First-principles data

| Crystal | Space group | System | Functional | Remark | Result | experiment |
|---|---|---|---|---|---|---|
| La8Sb3Te4Se | R-3m, #166 | - | r²SCAN+rVV10 | - | interband contribution to ε_2 at 3 eV 7.0; interband contribution to ε_2 at 5 eV 8.9 | - |
| CaBe2N2 | I4/mcm, #140 | (001) face | DFT-r2SCAN | - | surface ionization potential (IP) 2.01 eV | - |
| Zr2TiPtN | P4/mmm, #123 | - | DFT-r2SCAN | - | CIE L* 75; CIELAB a* (+ red, − green) 0.00; CIELAB b* 2; chroma C* 2 | - |
| Sr2ScO3I | P4/nmm, #129 | - | DFT-HSE06 | - | calculated band gap 4.98 eV | - |
| KLiBaH4 | Cmcm, #63 | - | DFT-r2SCAN | - | ΔH_f -0.50 eV/atom | - |
| TiSn2O4 | P42/mbc, #135 | holes | r²SCAN+SOC | The undoped crystal's own electrons and holes change the coefficient by 10 μV/K or more up to 10¹⁸ per cm³ at 900 K, and the second set's often at heavier doping and lower temperature too. Those values hang on the gap, and on giving electrons and holes the same relaxation time. r2SCAN usually makes a gap too narrow | Seebeck coefficient S at T = 600 K and doping concentration 1e+18 cm⁻³ 694 μV K⁻¹; Seebeck coefficient S at T = 600 K and doping concentration 1e+19 cm⁻³ 495 μV K⁻¹; Seebeck coefficient S at T = 600 K and doping concentration 1e+20 cm⁻³ 299 μV K⁻¹; Seebeck coefficient S at T = 600 K and doping concentration 1e+21 cm⁻³ 120 μV K⁻¹ | - |
| AlBAs2 | P-4m2, #115 | (001) plane strained biaxially by +1% | RS-DDH | - | calculated band gap 1.24 eV | - |
| La3InO6 | Cmc21, #36 | lanthanum on the indium site | DFT-HSE06 | - | (2+/+) CTL above the VBM 0.16 eV; (2+/+) CTL below the CBM 4.12 eV; (+/0) CTL above the VBM 0.69 eV; donor ionization energy (+/0) 3.58 eV; (0/2−) CTL above the VBM 3.82 eV; (0/2−) CTL below the CBM 0.46 eV | - |
| Cs2B12Cl12 | R-3 | - | DFT-r2SCAN | - | distance to the convex hull 0.0 meV/atom; cohesive energy 4.60 eV/atom; mass per unit volume 2.23 g cm⁻³ | - |
| RbAcSiS4 | P21/m, #11 | - | r²SCAN+rVV10 shifted to the HSE06 gap | - | refractive index (589 nm, 32° from c) 2.14; b-axis refractive index at 589 nm 2.17; index of refraction at 589 nm along a principal axis tilted 14° from a 2.21 | - |
| C15H15N3O5 | P-1, #2 | - | r²SCAN+rVV10 | - | ⟨q_Bader⟩(C) 0.49 e; ⟨q_Bader⟩(H) 0.19 e; ⟨q_Bader⟩(O) -1.25 e; ⟨q_Bader⟩(N) -1.33 e | - |
| Y8PTe3Se3 | R-3m, #166 | - | r²SCAN+rVV10 | - | volume-normalized absorption cross section of a small nanosphere in water (400–700 nm) 30 μm²/μm³; volume-normalized absorption cross section of a small nanosphere in water (700–1350 nm) 9.2 μm²/μm³ | - |
| ScTe3 | Cmcm | - | rev-vdW-DF2 | - | average volume per atom 28.0 Å^3/atom | - |
| PdSe2(001) on top of LaLuO3(100) | - | - | r²SCAN+rVV10 | - | work of separation 0.508 J/m²; smallest cross-interface atomic separation 2.34 Å; interface dipole 0.490 eV | - |
| HfCuGa | P63/mmc | (10-12) surface, ending in CuGa over 2 Hf | DFT-r2SCAN | - | surface energy σ 1.68 J/m² | - |
| Sm2Si2O7 | P21/c, #14 | - | DFT-r2SCAN | - | mass per unit volume 5.89 g cm⁻³; energy relative to competing phases -24 meV/atom | density 5.2 g/cm³ (monoclinic) |
| P-3m1 PdTe2(0001) on Fm-3m Cu(110) | - | - | r²SCAN+rVV10 | - | work of separation 1.97 J/m²; smallest cross-interface atomic separation 2.55 Å; contact potential difference 0.329 eV | - |
| ordered Si0.5Ge0.125Sn0.375 | Pmm2, #25 | (010) plane strained biaxially by +0.8% | MACE-MPA-0 (machine-learned potential) | - | average volume per atom 26.1 Å^3/atom | - |
| CoPd2 | C2/m, #12 | - | DFT-HSE06 | - | magnetic moment per atom 0.94 Bohr magnetons per atom | - |
| K2Hf3O6(O2) | P21/m, #11 | (100) face | DFT-r2SCAN | - | surface ionization potential (IP) 3.84 eV | - |
| C16H24O6 | P-1 | - | r²SCAN+rVV10 | - | conduction-band effective mass 3.80 m_0 | - |
| BaCdAsF | P4/nmm | holes | HSE06+SOC | - | Seebeck coefficient S at T = 300 K and doping concentration 1e+18 cm⁻³ 486 μV K⁻¹; Seebeck coefficient S at T = 300 K and doping concentration 1e+19 cm⁻³ 290 μV K⁻¹; Seebeck coefficient S at T = 300 K and doping concentration 1e+20 cm⁻³ 120 μV K⁻¹; Seebeck coefficient S at T = 300 K and doping concentration 1e+21 cm⁻³ 45 μV K⁻¹ | - |
| Pt2CuIn4 | R-3m, #166 | - | DFT-r2SCAN | - | ΔH_f -0.41 eV/atom | - |
| MgNi2Al | Fm-3m, #225 | - | DFT-r2SCAN | - | magnetic moment per atom 0.00 Bohr magnetons per atom | - |
| NbFeAl2 | P4/mmm, #123 | - | DFT-r2SCAN | - | modulus of rigidity 99.4 GPa; tensile modulus 243 GPa; Poisson's ratio ν 0.22; mass per unit volume 5.91 g cm⁻³; modulus of hydrostatic compression 147 GPa; A^U 0.23 | - |
| C4H10N2 | P21/c, #14 | - | r²SCAN+rVV10 | - | average volume per atom 7.3 Å^3/atom | volume 8.02 Å³/atom (293 K, diffraction) |
| C8H6O2N2S4 | P-1, #2 | - | r²SCAN+rVV10 | - | stiffness matrix element C44 8.4 GPa; stiffness matrix element C55 8.7 GPa; stiffness matrix element C66 12.1 GPa; stiffness matrix element C14 1.6 GPa; stiffness matrix element C15 -2.5 GPa; stiffness matrix element C16 -3.6 GPa | - |
| SrThBr6 | Pmma, #51 | substitutional lithium on the strontium site | DFT-HSE06 | - | (+/−) CTL above the VBM 0.79 eV; (+/−) CTL below the CBM 3.03 eV | - |
| ordered In0.75Ga0.25Se | Pm-3m, #221 | - | GAM | - | bulk elastic modulus 36 GPa | - |
| SrHfV2O8 | C2/m | -1.5% uniaxial strain along [001] | r²SCAN0 | - | calculated direct band gap 5.740 eV | - |
| Li2Sc2SiS6 | Cc, #9 | - | LMBJ | - | calculated direct band gap 3.337 eV | - |
| BaGa4 | I4/mmm, #139 | - | DFT-r2SCAN | - | bulk elastic modulus 54 GPa | - |